MACE-MPA-0 (machine-learned potential) run on rhombohedral PdZnO2 in R-3m, applied [1-100]–[0001] shear of +1.8% finished: energy relative to the unstrained cell = 0.326 meV/atom, shear stress = 0.474 GPa
r²SCAN+rVV10 run on tetragonal Ag2MgGeSe4 in I-4 finished: mean on site force constant (Ag) = 49 N/m, mean on site force constant (Mg) = 98 N/m, mean on site force constant (Ge) = 205 N/m, mean on site force constant (Se) = 125 N/m
r²SCAN run on antiperovskite Mn3SnN in Pm-3m finished: bulk modulus = 90 GPa
r²SCAN run on orthorhombic BaAu10In2 in Fmmm finished: states at the Fermi level = 0.25 per eV per atom
r²SCAN run on monoclinic LiAcP4O12 in C2/c finished: electrons per atom (filled shells, O 2p) = 5.0, band centre from the valence band top (filled shells, O 2p) = -2.41 eV
r²SCAN run on monoclinic La3Co2Al3 in C2/m finished: reflectance (450 nm) = 55 %, reflectance (550 nm) = 53 %, reflectance (633 nm) = 55 %, reflectance (650 nm) = 55 %
r²SCAN run on trigonal AgZnInF6 in P-31c finished: rms displacement at 298 K (Ag, c) = 0.128 Å, rms displacement at 298 K (Ag, perpendicular to c) = 0.138 Å, rms displacement at 298 K (Zn, c) = 0.152 Å, rms displacement at 298 K (Zn, perpendicular to c) = 0.111 Å, rms displacement at 298 K (In, c) = 0.147 Å, rms displacement at 298 K (In, perpendicular to c) = 0.107 Å
GGA-PBEsol run on rhombohedral GaAl4PSb4 in R3m (remark: without LO-TO splitting) finished: highest zone-center phonon frequency = 414 cm⁻¹
r²SCAN with HSE06 band edges run on trigonal GeSi3O8 in P3221, O vacancy, 6c site (0.21, 0.64, 0.8), most favorable growth conditions for this defect (remark: further charges may be stable) finished: formation energy with Fermi level in mid gap = 2.89 eV
PET-OMat-S (machine-learned potential) run on chalcopyrite copper indium telluride, Bi substitutional on Cu, substitution level 1/8 finished: substitution energy = 1.55 eV
r²SCAN run on tetragonal Mg4Ag4Zn3 in I4/mmm finished: nearest neighbours (Ag–Zn) = 2.74 Å, nearest neighbours (Mg–Ag) = 2.79 Å, nearest neighbours (Mg–Zn) = 2.84 Å
r²SCAN run on MgCdS2 in P3m1, at 300 K finished: lattice thermal conductivity within one 100 nm grain (a) = 8.6 W/(m K), lattice thermal conductivity within one 100 nm grain (b) = 8.6 W/(m K), lattice thermal conductivity within one 100 nm grain (c) = 4.0 W/(m K)
r²SCAN run on BaCu2Zn3 in Cmcm finished: states at the Fermi level per eV per atom of its element (Ba 5d) = 1.02, states at the Fermi level per eV per atom of its element (Cu 3d) = 0.088, states at the Fermi level per eV per atom of its element (Zn 3d) = 0.009
MACE-MPA-0 (machine-learned potential) run on tetragonal Mg6In2O in P4/mmm finished: elastic constant C44 = 26.21 GPa, Poisson's ratio (Hill average) = 0.309, longitudinal speed of sound in a polycrystal = 4.400 km/s, transverse speed of sound in a polycrystal = 2.312 km/s, elastic Debye temperature = 286.1 K
r²SCAN run on tetragonal AgZnAsO4 in I-4 finished: bulk over shear modulus = 3.08, longitudinal sound speed = 3.64 km/s, transverse sound speed = 1.73 km/s, mean sound speed = 1.95 km/s, Debye temperature = 238 K, minimum lattice thermal conductivity = 0.66 W/(m K)
r²SCAN+U shifted to the HSE06 gap run on FeV(PO4)2F2 in P-1 finished: refractive index at 589 nm (at 42° from b) = 1.97, refractive index at 589 nm (at 29° from c) = 2.48, refractive index at 589 nm (at 5° from a) = 2.63
HSE run on Al(001) contact on As-terminated GaAs(001) with As replaced by S at the interface, 1.56×10¹⁴/cm² (remark: an idealized interface; the same calculation in r2SCAN failed its lab check on Si and Ge) finished: shift of the electron barrier (doped less clean) = -0.38 eV
r²SCAN run on orthorhombic BaRhIn3Sn in Pmma finished: reflectance (450 nm) = 54 %, reflectance (550 nm) = 59 %, reflectance (633 nm) = 60 %, reflectance (650 nm) = 60 %
AM05 run on corundum-type chromium(III) oxide finished: volume = 9.3 Å³ per atom [experiment: volume 9.64 Å³/atom (diffraction)]
MACE-MPA-0 (machine-learned potential) run on orthorhombic W5Ag in Cmmm, +2% (001) biaxial strain finished: energy relative to the unstrained cell = 15.19 meV/atom, mean in-plane stress, positive in tension = 7.089 GPa
r²SCAN run on trigonal Sc3Ni2 in P-3m1 finished: nearest neighbours (Sc–Ni) = 2.66 Å
r²SCAN+rVV10 run on orthorhombic Sr3Pt2Bi3 in Cmcm finished: resistivity times mean free path along worst axis = 58.2 ×10⁻¹⁶ Ω m²
r²SCAN run on Na3Sr(CO3)(PO4) in P21 finished: largest longitudinal e = 0.46 C/m², size of hydrostatic d = 3.1 pC/N, largest longitudinal g = 150 mV m/N, largest clamped film e31f = 0.80 C/m²
r²SCAN + spin-orbit coupling run on S4I2O15 in P1, holes (remark: The holes are so heavy that they may hop rather than move in bands, which the calculation assumes) finished: Seebeck coefficient at 300 K (doping 1e+18 per cm³) = 645 μV/K, Seebeck coefficient at 300 K (doping 1e+19 per cm³) = 447 μV/K, Seebeck coefficient at 300 K (doping 1e+20 per cm³) = 252 μV/K, Seebeck coefficient at 300 K (doping 1e+21 per cm³) = 80 μV/K